First-principles data

Within r2SCAN with HSE06 band edges, substitutional Cl on the F site (Cl_F) in AuOF in R-3 is found to have a (+/0) CTL above the VBM of 0.28 eV and a donor ionization energy (+/0) of 2.94 eV.

Within r2SCAN meta-GGA, niobium vanadium nitride (Nb2V3N5) in P-6m2 is found to have a D(E) averaged from about 0.2 eV below to about 0.2 eV above EF of 0.124 states/eV per atom.

BaSrGa6Al2 in P4mm (1 + 1 superlattice) was studied in MACE-MPA-0 (machine-learned potential), where its ΔHf equals -0.39 eV/atom.

Within HSE06 hybrid DFT, NaCaFe2Si4O12 in P1 is found to have a maximum absolute local magnetic moment on Fe (atomic-sphere integration) of 4.05 Bohr magnetons and a maximum absolute local magnetic moment on O (atomic-sphere integration) of 0.10 Bohr magnetons.

indium gallium sulfide (InGaS3) in Cmc21 (+1.5% biaxial strain in the (010) plane, other dimensions held) was studied in HSE12+SOC, where its theoretical minimum direct band gap equals 3.011 eV. Measurements on unstrained InGaS3 (P61) find a band gap of 2.73 eV (imaging spectroscopic ellipsometry).

the V-Pt-Zn compound VPt6Zn in P4/mmm was studied in r2SCAN+SOC, where its magnetic anisotropy constant K equals 1.79 MJ/m³ and its MCA energy equals 1.3 meV per magnetic atom.

wurtzite GaAs (11-20) in P63mc (GaAs termination above GaAs) was studied in r2SCAN meta-GGA, where its out-of-plane displacement of outer gallium atoms (positive away from the slab centre) equals -0.46 angstrom and its out-of-plane displacement of outer arsenic atoms (positive away from the slab centre) equals 0.20 angstrom.

Within HISS, a thin (110)-oriented layer of Ru-Ir compound RuIr8 (about 12 Å thick ({100} on the underlying cubic axes), with Co for the outermost Ir) (remark: doubtful: the result may owe much to the strain of another method's geometry) is found to have a WF of 3.34 eV.

Within r2SCAN+rVV10, BiSbTe3 in P2/m is found to have a net spin moment of 0.00 Bohr magnetons per atom.

Within r2SCAN meta-GGA, SrAgAsO4 in Imma is found to have a m*h,a of 0.68 mₑ, a mh* along c of 1.9 mₑ and a hole effective mass along [010] of 2.8 mₑ.

Within r2SCAN meta-GGA, the Ta-Mo compound Ta4Mo3 in C2/m is found to have a ΔHf of -0.18 eV/atom.

a-Si0.9Sc0.1O1.95/GaN was studied in r2SCAN with hybrid band edges (remark: a learned potential made the glass), where its valence band offset (barrier for holes from the semiconductor into the insulator) equals 2.04 eV.

titanium platinum nitride (Ti3PtN) in Pm-3m was studied in r2SCAN meta-GGA, where its stiffness coefficient c11 equals 413 GPa, its stiffness coefficient c12 equals 119 GPa and its stiffness coefficient c44 equals 94.7 GPa.

Within MACE-MPA-0+D3(BJ) (machine-learned potential), SnGeSSe3 in P21/m is found to have a min. optical phonon freq. at Γ (imag. as negative) of 40.47 cm⁻¹.

Within r2SCAN meta-GGA, In2PS in I41/amd (spin-orbit: if heavy) is found to have a line resistivity at 8 nm linewidth and 300 K (square cross-section, r2SCAN with any spin-orbit coupling correction) of 25.2 μΩ·cm.

Within r2SCAN meta-GGA, B8P6SbAs in Amm2 (-1.2% uniaxial strain along [001]) is found to have a me* of 0.30 mₑ.

yttrium cobalt carbide (YCoC) in P42/mmc was studied in PET-OMat-S (machine-learned potential), where its bulk elastic modulus equals 144 GPa.

Within r2SCAN meta-GGA, NiAlAsSe in R3m is found to have a bulk elastic modulus of 77 GPa.

Within Boltzmann equation in r2SCAN, cadmium zinc telluride (CdZn4Te5) in P3m1 is found to have a fraction of the phonon thermal conductivity carried by interband tunneling at 300 K (r2SCAN BTE) of 2.22 %, a κL,max/κL,min at 300 K (r2SCAN, BTE) of 1.64, a smallest principal value of the lattice thermal conductivity tensor at 300 K from the Boltzmann transport equation with r²SCAN of 4.47 W/(m·K), a r2SCAN Boltzmann-equation mean phonon linewidth relative to frequency at 300 K of 1.27 % and an average lattice thermal conductivity at 300 K (r2SCAN) of 6.37 W/(m·K).

Within r2SCAN meta-GGA, the Tb-Pd-In compound Tb2Pd2In in P4/mbm is found to have an unscreened Drude plasma frequency ħω_p of 3.85 eV, a lowest bare plasma energy over all polarisations of 3.55 eV, an energy of the lowest-lying plasmon of 12.71 eV, a localised surface plasmon Q factor (−ε1/ε2) for 633 nm light of 0.12, a total solar absorptance of an opaque surface of 41 % and a T_vis of a 10 nm film of 32 %.

Within r2SCAN shifted to the HSE06 gap, rubidium gadolinium molybdenum oxide (RbGdMo2O8) in P-3m1 is found to have an optical absorption edge at 1 μm⁻¹ (direct transitions only) of 5.56 eV, a theoretical absorption edge offset above Eg of 0.05 eV, an optical absorption edge at 10 μm⁻¹ (direct transitions only) of 5.77 eV, an α_dir(589 nm) of 0.00 per μm and a η_max of an ideal 0.5 μm thick solar cell (direct transitions only) of 0.0 %.

Within HISS, LuAgSSe in R-3m (+3% biaxial strain in the (11-20) plane) is found to have a theoretical band gap of 2.55 eV.

Within r2SCAN meta-GGA, SrAu3Zn2 in P6/mmm is found to have a CIE 1976 lightness of 93, a color coordinate a* of -9, a color parameter b* of 24 and a C* of 25.

Within DFT-LDA, Ba2EuSbO6 in Fm-3m is found to have a ΔHf of -2.84 eV/atom.